Simulation summary

When Ac3I [P-6m2] is calculated with DFT (r2SCAN), the cell volume per atom is 44 Å³ per atom. Experiment gives Fe3B (tetragonal, I-4) a density of 7.3 g/cm³. We ran DFT (r2SCAN) on cementite-type Fe3B and found that its theoretical density is 7.45 g/cm³, its E_compound − E_competing phases is 21 meV/atom, its energy of cohesion is 5.21 eV per atom and its DOS at EF is 0.43 per eV per atom. When FeKSi2O6 [P1] is calculated with r²SCAN+U, the cell volume per atom is 15 Å³ per atom. We ran hybrid DFT (HSE06) on Na2(H2O2)2(O2) [C2/m] and found that its heat of formation is -0.7 eV per atom. We ran DFT (r2SCAN) on EuCa2B6 [P6/mmm] and found that its rigidity modulus is 94 GPa and its tensile modulus is 224 GPa. We ran DFT (r2SCAN) on SnHgKF6 [P1] and found that its net spin moment is 0.0 μB per atom. We ran r²SCAN+rVV10 on Tl2ThPo3 [C2/m] and found that its rigidity modulus is 14.9 GPa and its tensile modulus is 38.3 GPa. When Ti8MgH7 [P-3m1] is calculated with DFT-PBE, the net spin moment is 0.0 μB per atom. We ran the study of a defect (r²SCAN+rVV10, against HSE06's band edges) on hydrogen at an interstitial site (H_i) in PbI2 [Pnnm] and found that its defect formation energy for a midgap Fermi level, minimized over the allowed atomic chemical potentials is 1.75 eV. Experiment gives VB2 (P6/mmm) a volume of 7.82 Å³/atom (diffraction). We ran DFT-PBE on AlB2-type VB2 [P6/mmm] and found that its cell volume per atom is 8 Å³ per atom. When GaB2As2Sb [I-4m2] is calculated with DFT-PBEsol (remark: doubtful), the κL along the c axis at 300 K is 37.57 W m-1 K-1. We ran DFT (r2SCAN) on Au3PtSi [Cm] and found that its heat of formation is -0.1 eV per atom. When Ti2GaSb3 [P-4m2] is calculated with r²SCAN, from the Fermi surface, the mean intraband plasma frequency is 3.54 eV. We ran G0W0 from r²SCAN (with r²SCAN's spin-orbit coupling added) on Ga2SiF6 [Fm-3m] and found that its calculated G0W0+SOC direct band gap is 7.41 eV and its calculated difference between the direct and fundamental band gaps (G0W0+SOC) is 0.00 eV. When Zr5CSb3 [P63/mcm] is calculated with DFT (r2SCAN), the theoretical density is 7.70 g/cm³, the E_compound − E_competing phases is -20 meV/atom, the energy of cohesion is 5.74 eV per atom and the DOS at EF is 0.69 per eV per atom. When ScAlP2 [P-4m2] is calculated with DFT-PBE, the calculated energy gap is 1.0 eV. When Cu2LuSe2I [R-3m] is calculated with hybrid DFT (HSE06), the net spin moment is 0.0 μB per atom. We ran DFT (r2SCAN) on MoFeP2 [P63/mmc] (no spin) and found that its B0 is 221 GPa. When LiF [Fm-3m] (+1% biaxial strain in the (111) plane, other dimensions held) is calculated with SCAN, the E_strain is 0.397 meV/atom and the mean in-plane normal stress in the tension-positive convention is 1.988 GPa. Measurements on SrF2 (Fm-3m) find an electronic permittivity of 2.07 (on a single crystal) and a refractive index of 1.44 (nominal over transparency range). We ran DFT-PBEsol on cubic SrF2 [Fm-3m] and found that its min. optical phonon freq. at Γ (imag. as negative) is 216.6 cm⁻¹, its one-third of the trace of the high-frequency dielectric tensor is 2.280, its long-wavelength index of refraction (isotropic average) is 1.510 and its Δn (ne − no) is 0.000. We ran hybrid DFT (HSE06) on KNiAuF6 [I-4m2] and found that its heat of formation is -1.9 eV per atom. When 4H-SiC, doped with 10^17.9 cm⁻³ Al, grown at 1200 °C with anion share 1 is calculated with HSE06 defect energies in mass action, the log₁₀ of the valence-band hole concentration in cm⁻³ is 16.98 and the dopant supersaturation is -0.373 eV. When rock-salt MgSe [Fm-3m] (uniaxial [110] strain of +1.5%) is calculated with RPBE+D3+SOC, the effective mass of electrons is 0.30 mₑ. When NaScC2O6 [R-3] is calculated with DFT (r2SCAN), the calculated energy gap is 4.5 eV. We ran DFT (r2SCAN) on CaSiAs2 [I-42d] and found that its cell volume per atom is 24 Å³ per atom. In experiments on TaAs (I41md), the resistivity is 35 μΩ cm (single crystal, 300 K). We ran DFT (r2SCAN) on TaAs [P-6m2] and found that its electrical resistivity at 300 K is 23 μΩ-cm. We ran DFT-PBE on MgPt2In4 [P4/mmm] and found that its heat of formation is -0.4 eV per atom. When BeB2O4 [I-42d] is calculated with DFT-PBE, the theoretical density is 3.35 g/cm³ and the energy of cohesion is 6.46 eV per atom. In the lab, BaS (Fm-3m) shows a band gap of 3.8 eV (rock salt, indirect). When B1 BaS is calculated with hybrid DFT (HSE06), the calculated energy gap is 3.1 eV. We ran DFT (r2SCAN) on MoMgBa2N4 [P3121] and found that its heat of formation is -1.1 eV per atom. When Al3NiPtRh [Amm2] is calculated with DFT-PBEsol, the cell volume per atom is 13 Å³ per atom. When TaNbS4 [P-6m2] is calculated with rev-vdW-DF2, the theoretical density is 5.84 g/cm³ and the DOS at EF is 0.87 per eV per atom.